## NbFePd₁₄ (space group P4/mmm, No. 123)
DFT-r2SCAN results
mean Bader basin volume (Nb): 12.2 Å³
mean Bader basin volume (Fe): 10.7 Å³
mean Bader basin volume (Pd): 15.4 Å³

## Mn5Si3-type Y₅Si₃
DFT-r2SCAN results
superconducting temperature at other mu star (0.10): 0.00 K
superconducting temperature at other mu star (0.16): 0.00 K

## ordered Sr₀.₅Ca₁.₅P (space group R3̄m, No. 166)
HSE06+D3(BJ) results
transverse speed of sound in a polycrystal: 2.386 km/s
elastic Debye temperature: 243.0 K

## BaHfGe₂O₇ (space group C2, No. 5)
DFT-r2SCAN results
electron Frohlich coupling: 2.41
electron polaron binding: 132 meV
electron polaron mass: 0.71 m_e
hole Frohlich coupling: 5.88
mean longitudinal polar phonon: 53 meV

## Zr4GaSiC2 (space group P-6m2)
MS2 results
remark: doubtful: it includes the strain energy of another functional's geometry
formation energy: -0.80 eV/atom

## BiCrOsO₆ (space group P3̄1c, No. 163)
r2SCAN+U results
theoretical band gap with spin-orbit coupling: 0.00 eV

## La₃RuCu (space group P1̄, No. 2)
DFT-r2SCAN results
nearest neighbours (La–Ru): 2.56 Å
nearest neighbours (Cu–Cu): 2.72 Å

## Au₃NiIn₂ (space group P3m1, No. 156)
DFT-HSE06 results
theoretical band gap: 0.00 eV

## Sn₃Br₄I₂ (space group P3̄m1, No. 164), +2% equibiaxial strain in (0001)
r2SCAN+rVV10 results
lattice constant a: 4.473 Å
lattice constant c: 19.05 Å
density: 4.676 g/cm³
mean distance to the nearest neighbour: 3.052 Å
shortest distance from Br to its first shell of neighbours: 3.006 Å
longest distance from Br to its first shell of neighbours: 3.017 Å

## O3-NaRhO2 (space group R-3m), at 600 K
DFT-r2SCAN results
lattice thermal conductivity: 16 W/(m K)
isotopically pure lattice thermal conductivity: 16 W/(m K)
lattice thermal conductivity in 100 nm grains: 12 W/(m K)
lattice thermal diffusivity: 4.5 mm²/s
isochoric heat capacity: 3.60 MJ/(m³ K)
heat capacity weighted anharmonic linewidth percent of frequency: 2.5

## NaTi₂BiO₆ (space group R3, No. 146)
DFT-r2SCAN results
formation energy: -2.64 eV/atom

## cupric selenite (CuSeO₃) (space group P2₁/c, No. 14)
r2SCAN+rVV10 results
magnetic moment: 0.00 μB/atom
observed: CuSeO3 (Pnma): saturation moment per atom 0.16 μB (powder, SQUID magnetometry in 1 T)

## half-Heusler titanium cobalt antimonide, uniaxial strain ε = -2% along [110]
DFT-PBEsol results
lowest optical phonon at the zone centre (negative if imaginary): 236.0 cm⁻¹
mean lattice thermal conductivity at 300 K: 25.66 W/(m K)
mean lattice thermal conductivity at 300 K with a single isotope of each element: 26.28 W/(m K)
observed: unstrained TiCoSb (F-43m): thermal conductivity 24 W/(m K) (polycrystal, 300 K, measured total)

## KAc(SO4)2 (space group P-1)
DFT-r2SCAN results
energy above hull: 0.0 meV/atom
cohesive energy: 5.07 eV/atom
density: 4.55 g/cm³
formation energy with spin-orbit coupling: -2.320 eV/atom

## cubic GaP(111)B deposited on trigonal SrMg₂As₂(0001), coincidence cell 2
r2SCAN+rVV10 results
work of separation: 1.36 J/m²
shortest distance across: 2.50 Å
interface dipole: 1.77 eV

## famatinite-type In₀.₂₅Ga₀.₇₅N
DFT-HSE06 results
theoretical band gap: 2.15 eV
observed: In0.25Ga0.75N (alloy, P63mc): band gap 2.55 eV (film, 105 nm, 295 K, optical transmission)

## C₁₀H₂₂Br₂N₄O₂ (space group P1̄, No. 2)
r2SCAN+rVV10 shifted to the HSE06 gap results
refractive index at long wavelengths: 1.67
electronic permittivity: 2.80
refractive index at 589 nm: 1.69
birefringence at long wavelengths: 0.084
birefringence at 589 nm: 0.090
Abbe number: 47

## CrTiO₃ (space group P1, No. 1)
r2SCAN+U results
shear modulus: 96.7 GPa
Young's modulus: 252 GPa
Poisson ratio: 0.30
density: 4.79 g/cm³
hydrostatic bulk modulus: 214 GPa
universal anisotropy index: 0.16

## Mn₇F₁₆ (space group R3̄, No. 148)
r2SCAN+U results
remark: without LO-TO splitting
highest zone-center phonon: 581 cm-1

## ordered Ta₀.₅Nb₀.₅N (space group P3̄m1, No. 164)
MACE-MPA-0 (machine-learned potential) results
volume: 10.9 Å³/atom

## Ba₃Sc₂NpO₉ (space group P3̄m1, No. 164)
DFT-r2SCAN results
distance to the next valence band of its spin: 0.24 eV
distance to the valence top of the other spin: 0.23 eV

## ZnAu₂O₄ (space group I4₁/a, No. 88)
DFT-r2SCAN results
volume: 12.0 Å³/atom

## Sr₃P₃N₇ (space group P2/c, No. 13), CB electrons
r2SCAN + SOC results
Seebeck coefficient at 600 K (doping 1e+18 per cm³): -729 μV/K
Seebeck coefficient at 600 K (doping 1e+19 per cm³): -531 μV/K
Seebeck coefficient at 600 K (doping 1e+20 per cm³): -335 μV/K
Seebeck coefficient at 600 K (doping 1e+21 per cm³): -147 μV/K

## RbTlAg2Cl4 (space group I222)
r2SCAN+rVV10 results
nearest neighbours (Ag–Cl): 2.40 Å
nearest neighbours (Tl–Cl): 3.20 Å
nearest neighbours (Rb–Cl): 3.24 Å

## CuHg₂InS₄ (space group Pmn2₁, No. 31), Co dopant on a Cu site (CoCu)
r2SCAN with HSE06 band edges results
remark: further charges may be stable
unpaired electrons (charge +1): 3

## Zr2Fe2Rh2GaAl (space group P-4m2)
r2SCAN + SOC results
orbital moments (spins along c, Fe): 0.050 μB
orbital moments (spins along c, Rh): 0.013 μB

## LiYPt2Ge2 (space group P-3m1)
DFT-r2SCAN results
permittivity at 633 nm (ε1): -6.9
permittivity at 633 nm (ε2): 11

## Am₂Br₅ (space group P2₁/m, No. 11)
r2SCAN+rVV10 results
theoretical band gap: 0.00 eV

## ScMgCuAg (space group F4̄3m, No. 216)
DFT-r2SCAN results
elastic constant (C11): 113 GPa
elastic constant (C12): 69.5 GPa
elastic constant (C44): 49.8 GPa

## Ru₂AgCu₅ (space group P3m1, No. 156), uniaxial strain ε = +3% along [0001]
DFT-r2SCAN results
density of states within about 0.2 eV of the Fermi level: 0.732 states/eV per atom
energy relative to the unstrained cell: 7.488 meV/atom
uniaxial stress, positive in tension: 6.212 GPa

## Ga₂AlAsSe₃ (space group Cm, No. 8)
DFT-HSE06 results
theoretical band gap: 1.38 eV

## ZrPd2Au (space group Pmmn)
DFT-r2SCAN results
interband ε2 (3 eV): 20
interband ε2 (5 eV): 11